DFT results

[DFT-r2SCAN] Ca₂HfO₄ in Pbca, no. 61: rate of change of the top mode's frequency with pressure = 5.7 cm-1/GPa, mode gamma of the highest-energy phonon = 1.03, smallest Gruneisen parameter of phonon modes at 50 cm-1 and above = -0.4, bulk modulus = 136 GPa
[DFT-r2SCAN] stannite CZGS in I-42m, no. 121: rate of change of the top mode's frequency with pressure = 6.5 cm-1/GPa, mode gamma of the highest-energy phonon = 1.46, smallest Gruneisen parameter of phonon modes at 50 cm-1 and above = -0.5, bulk modulus = 83 GPa
[DFT-r2SCAN] MgTiIr₂ in Fm-3m, no. 225: rate of change of the top mode's frequency with pressure = 2.5 cm-1/GPa, mode gamma of the highest-energy phonon = 1.52, smallest Gruneisen parameter of phonon modes at 50 cm-1 and above = 1.52, bulk modulus = 215 GPa
[DFT-r2SCAN] TiCuSi in Pnma: rate of change of the top mode's frequency with pressure = 4.4 cm-1/GPa, mode gamma of the highest-energy phonon = 1.75, smallest Gruneisen parameter of phonon modes at 50 cm-1 and above = 1.0, bulk modulus = 161 GPa
[DFT-r2SCAN] MgPt₃O₆ in Cmmm, no. 65: rate of change of the top mode's frequency with pressure = 4.8 cm-1/GPa, mode gamma of the highest-energy phonon = 1.38, smallest Gruneisen parameter of phonon modes at 50 cm-1 and above = 0.6, bulk modulus = 211 GPa
[DFT-r2SCAN] Ta3Sn in Pm-3n: rate of change of the top mode's frequency with pressure = 1.0 cm-1/GPa, mode gamma of the highest-energy phonon = 0.94, smallest Gruneisen parameter of phonon modes at 50 cm-1 and above = 0.56, bulk modulus = 191 GPa
[DFT-r2SCAN] C40 titanium disilicide: rate of change of the top mode's frequency with pressure = 4.3 cm-1/GPa, mode gamma of the highest-energy phonon = 1.65, smallest Gruneisen parameter of phonon modes at 50 cm-1 and above = 0.0, bulk modulus = 150 GPa; vs observed: TiSi2 (Fddd): bulk modulus = 148.9 GPa (single crystal, Hill average of Nakamura's measured elastic constants)
[DFT-r2SCAN] monoclinic Ba₂BiTaO₆: rate of change of the top mode's frequency with pressure = 6.2 cm-1/GPa, mode gamma of the highest-energy phonon = 1.09, smallest Gruneisen parameter of phonon modes at 50 cm-1 and above = -0.03, bulk modulus = 136 GPa